Calculated properties

monoclinic HfS₃ [P2₁/m] by r2SCAN+rVV10 => bulk over shear modulus 1.58, longitudinal sound speed 3.85 km/s, transverse sound speed 2.26 km/s, mean sound speed 2.50 km/s, Debye temperature 272 K, minimum lattice thermal conductivity 0.62 W/(m K)
tetragonal Fe₂AlSi [P4/mmm] by r²SCAN => interband ε2 (0.5 eV) 8.1, interband ε2 (0.75 eV) 4.4, interband ε2 (1 eV) 3.6, interband ε2 (1.25 eV) 5.6, interband ε2 (1.5 eV) 9.6, interband ε2 (2 eV) 17
cubic FrMn₂F₆ [Fd3̄m] by r²SCAN => Curie temperature 304 K, mean field temperature 471 K, Curie Weiss temperature 471 K, magnon bandwidth 78 meV
tetragonal CrNiIr₆ [P4/mmm] by r2SCAN with spin–orbit coupling => orbital moments (spins along c, Cr) 0.046 μB, orbital moments (spins along a, Cr) 0.068 μB
m-HfO₂, La–H defect pair (La_Hf–Hᵢ) by PBE0 => binding energy (positive if they attract) (La_Hf(0) + H_i(+1) → La_Hf–H_i(+1)) 0.20 eV, binding energy (positive if they attract) (La_Hf(-1) + H_i(+1) → La_Hf–H_i(0)) 0.43 eV, binding energy (positive if they attract) (La_Hf(-1) + H_i(-1) → La_Hf–H_i(-2)) 0.18 eV
tetragonal SrCo₂V₂O₈ [I4₁cd], temperature: 600 K by r2SCAN+U => lattice thermal conductivity within one 100 nm grain (a) 1.2 W/(m K), lattice thermal conductivity within one 100 nm grain (b) 1.2 W/(m K), lattice thermal conductivity within one 100 nm grain (c) 1.4 W/(m K)
In2Se3 [Imm2] by r2SCAN with spin–orbit coupling (remark: The undoped crystal's own electrons and holes change the coefficient by 10 μV/K or more up to 10¹⁸ per cm³ at 600 K and up to 10¹⁹ at 900 K, and the second set's often at heavier doping and lower temperature too. Those values, of which some even have their sign reversed, hang on the gap, and on giving electrons and holes the same relaxation time. r2SCAN usually makes a gap too narrow. HSE06 gives these bands a gap of 1.14 eV) => undoped conductivity over relaxation time (600 K) 0.0081 ×10¹⁸ per Ω m s, undoped conductivity over relaxation time (900 K) 0.12 ×10¹⁸ per Ω m s
SrFeCl4 [I4122] by r2SCAN+U+rVV10 => calculated least direct gap 3.03 eV
monoclinic Ag₂ZnSiS₄ [Pc], S vacancy defect (v_S), Wyck. 2a, frac. coords. 0.82 0.34 0.72 by r2SCAN with HSE06 band edges (remark: further charges may be stable) => emission width at 300 K (electron capture at charge +2) 0.42 eV
SrMgCl4 [I41/a] by r2SCAN+rVV10 => nearest neighbours (Mg–Cl) 2.36 Å, nearest neighbours (Sr–Cl) 2.96 Å
rhombohedral Ca₂Mg₂Al₁₅ [R3̄m] by r²SCAN => field gradient Vzz (Ca) 0.72 ×10²¹ V/m², field gradient's asymmetry (Ca) 0.00, quadrupole coupling size (Ca) 0.709 MHz, highest NQR line (Ca) 0.152 MHz, field gradient Vzz (Mg) 0.20 ×10²¹ V/m², field gradient's asymmetry (Mg) 0.00
MgS/Si₁₋ₓGeₓ (x = 0.9375) interface on GaAs(110) by HSE06 with spin–orbit coupling => hole barrier from the first layer into the second -3.258 eV, calculated first layer's gap 4.532 eV, calculated second layer's gap 0.736 eV
YPd5Sb [P4/mmm] by GGA-PBEsol => lowest optical phonon at the zone centre (negative if imaginary) 102.7 cm⁻¹
hexagonal Sr₂Pb [P6₃/mmc], (112̄3) slab by r²SCAN => work function 2.59 eV
hexagonal NaLiTe [P6̄2m] by r²SCAN => volume 24.5 Å³ per atom [lab value: NaLiTe (Pnma): volume 25.07 Å³/atom (diffraction)]
cubic TbHg(100) grown on cubic SrO(100), fit 2 by r2SCAN+rVV10 (remark: this method failed a lab check: work of separation) => work of separation 1.01 J/m²